Computed values

compound & symmetry & case & theory & remark & result & experiment \\
\hline
half-Heusler ScNiBi & F-43m & - & r2SCAN+rVV10 & - & ΔHf -0.71 eV/atom & - \\
orthorhombic TaNb₂Au & No. 65 & - & r²SCAN & - & principal EFG component Vzz at the Ta site 1.94 ×10²¹ V/m²; modulus of the tantalum nuclear quadrupole coupling e²Qq/h 149 MHz; frequency of the uppermost Ta NQR line 31.8 MHz; principal EFG component Vzz at the Nb site 5.17 ×10²¹ V/m²; EFG asymmetry parameter η at the Nb site 0.14 & - \\
BaY2O4 & Pnma & holes & r2SCAN with spin–orbit coupling & - & Seebeck coefficient at 900 K and a carrier concentration of 1e+18 cm⁻³ 822 μV/K; Seebeck coefficient at 900 K and a carrier concentration of 1e+19 cm⁻³ 624 μV/K; Seebeck coefficient at 900 K and a carrier concentration of 1e+20 cm⁻³ 426 μV/K; Seebeck coefficient at 900 K and a carrier concentration of 1e+21 cm⁻³ 232 μV/K & - \\
orthorhombic Ba₂Ta₂O₇ & No. 63 & - & r2SCAN+rVV10 & - & bulk modulus 108 GPa & - \\
Y6IrS5 & C2/m & - & r²SCAN & - & bulk modulus 78 GPa & - \\
triclinic Ca₅Ge₃O₁₁ & No. 2 & temp. 600 K & r²SCAN & - & cubic anharmonic force as a percentage of the harmonic force at classical thermal displacements 23; % of heat-carrying phonon scattering from 4ph processes 22; coherence contribution to lattice thermal conductivity in percent 59 & - \\
stillwellite-type barium borophosphate & - & electron carriers & r2SCAN with spin–orbit coupling & - & Seebeck coefficient at 600 K and a carrier concentration of 1e+18 cm⁻³ -493 μV/K; Seebeck coefficient at 600 K and a carrier concentration of 1e+19 cm⁻³ -297 μV/K; Seebeck coefficient at 600 K and a carrier concentration of 1e+20 cm⁻³ -123 μV/K & - \\
rhombohedral La₃Ni₇Zn₂ & No. 166 & - & r²SCAN & - & La 5d partial density of states at the Fermi level per eV per La atom 0.59; La 4f partial density of states at the Fermi level per eV per La atom 0.090; Ni 3d partial density of states at the Fermi level per eV per Ni atom 0.45; Zn 3d partial density of states at the Fermi level per eV per Zn atom 0.014 & - \\
NbSe2 & Pmmn & - & r2SCAN+rVV10 & - & net spin moment 0.01 Bohr magnetons per atom & - \\
Tl2Cu2Zr3S8 & C2/m & - & r²SCAN & - & sulfur 3p occupation number per atom 4.7; DOS-weighted average of E − E_VBM over occupied S 3p states -3.02 eV & - \\
tetragonal La₂MgIr₅B₂ & No. 127 & - & r²SCAN & - & Ir–B nearest-neighbor distance 2.23 Å; La–B nearest-neighbor distance 2.85 Å; Mg–Ir nearest-neighbor distance 2.89 Å & - \\
tetragonal Y₂MgAu₃Zn₄ & No. 115 & - & r²SCAN & - & g(EF) 0.45 per eV per atom & - \\
Hf2Co3Zn2 & C2/m & - & r2SCAN with spin–orbit coupling & - & magnetic anisotropy energy density 0.96 MJ/m³; magnetic anisotropy energy (MAE) 0.20 meV per magnetic atom; μ₀H_K 6.7 T; magnetic hardness parameter √(K/(μ₀M_s²)) 3.07; theoretical (BH)_max 26 kJ/m³; spin magnetization 0.36 T & - \\
tetragonal Y₃Pt₁₂Al & No. 123 & - & r²SCAN & - & elastic tensor component C11 269 GPa; elastic tensor component C12 160 GPa; elastic tensor component C13 161 GPa; elastic tensor component C33 274 GPa; elastic tensor component C44 91.6 GPa; elastic tensor component C66 84.6 GPa & - \\
rhombohedral ordered K₀.₅Na₀.₅SnBr₃ & No. 146 & - & TASK & - & directionally averaged hole effective mass (harmonic mean) 0.649 m_e & - \\
orthorhombic Ba₂BiInS₅ & No. 36 & neutral missing In atom, In-rich & r2SCAN+rVV10 & - & formation enthalpy 4.24 eV & - \\
tetragonal ordered Cd₀.₅Zn₀.₅Se₂C₂N₂ & No. 82 & - & r²SCAN & - & elastic tensor component C11 25.6 GPa; elastic tensor component C12 7.6 GPa; elastic tensor component C13 7.8 GPa; elastic tensor component C33 7.5 GPa; elastic tensor component C44 5.1 GPa; elastic tensor component C66 2.8 GPa & - \\
Mg2YSi2 & P4/mmm & neutral Y vacancy, 30-atom cell & LAK & - & density of electronic states g(E) within roughly 0.4 eV on either side of the Fermi level 0.277 states/eV per atom & - \\
monoclinic NaCo₂F₆ & No. 12 & - & r2SCAN+U & - & Co magnetic moment 2.92 Bohr magnetons & - \\
hexagonal Mg₆MnN₅ & No. 193 & - & r2SCAN shifted to the HSE06 gap & - & static refractive index n(0) 2.25; ion-clamped dielectric constant 5.06; n at 589 nm 2.37; optical birefringence (λ → ∞) 0.042; birefringence at 589 nm 0.003; Abbe value 12 & - \\
orthorhombic InAlS₃ & No. 36 & two-dimensional (2D) nanosheet, 2L & rVV10 & - & calculated direct gap Eg,dir 1.853 eV & - \\
triclinic MnCl₃F₄ & No. 2 & - & r2SCAN+rVV10 & - & Mn–F nearest-neighbor distance 1.73 Å; Cl–Cl nearest-neighbor distance 1.98 Å & - \\
monoclinic NaIn₂GaI₄ & No. 10 & +1.5% uniaxial strain parallel to [001] & TPSSh & - & calculated energy gap 1.88 eV & - \\
rhombohedral SrMgTe₂ & No. 166 & - & r²SCAN & - & softest optical mode frequency at q = 0 (negative if unstable) 80.85 1/cm; average lattice thermal conductivity at room temperature 1.974 W/(m·K); κph(300 K) perpendicular to the c axis 1.684 W/(m·K); phonon thermal conductivity along the c-axis at room temperature 2.553 W/(m·K); κl,avg (300 K, no isotope scattering) 1.995 W/(m·K) & - \\
Mg5CdS6 & C2/m & Cd on S's site, site 4i at 0.24 0 0.76, in the growth that favours it most & r2SCAN with HSE06 band edges & further charges may be stable & formation energy ΔEf with the Fermi level at the center of the bandgap 2.59 eV & - \\
cubic dimagnesium stannide & - & Ho replacing Mg, optimal growth conditions for forming the defect & r2SCAN with HSE06 band edges & - & formation energy at the VBM for charge state +1 0.70 eV; formation energy at the VBM for charge state 0 0.84 eV & - \\
monoclinic C₁₈H₁₄N₂O₂S₂ & No. 14 & - & HSE06 & - & calculated minimum direct band gap 2.67 eV; calculated band-gap energy (incl. SOC) 2.67 eV & optical gap = 2.46 eV (diffuse reflectance) \\
Ti5Ga3 & P63/mcm & - & r²SCAN & - & volume 16.4 Å3/atom & volume = 16.55 Å³/atom (diffraction) \\
tetragonal PrFeSi & No. 129 & - & r²SCAN & - & mean Pr Bader volume 23.5 Å3; mean Fe Bader volume 13.7 Å3; mean Si Bader volume 23.0 Å3 & - \\
orthorhombic Cr₂OSBr₂ & No. 59 & - & LDA & - & net spin moment 1.00 Bohr magnetons per atom & - \\
rhombohedral LaMgPt₄Al₂ & No. 166 & - & r²SCAN & - & plasma frequency ωp 4.81 eV; vF,rms 6.45 ×10⁵ m/s; resistivity–mean free path product (ρλ) 15.0 ×10⁻¹⁶ Ω m²; lowest plasma frequency ωp 3.62 eV; largest intraband plasma frequency 5.31 eV; product of resistivity and electron mean free path along the most favourable axis 12.8 ×10⁻¹⁶ Ω m² & - \\
orthorhombic Y₂CoS & No. 63 & - & r²SCAN & - & Y 4d partial density of states at the Fermi level per eV per Y atom 0.42; Co 3d partial density of states at the Fermi level per eV per Co atom 0.19; S 3p partial density of states at the Fermi level per eV per S atom 0.043 & - \\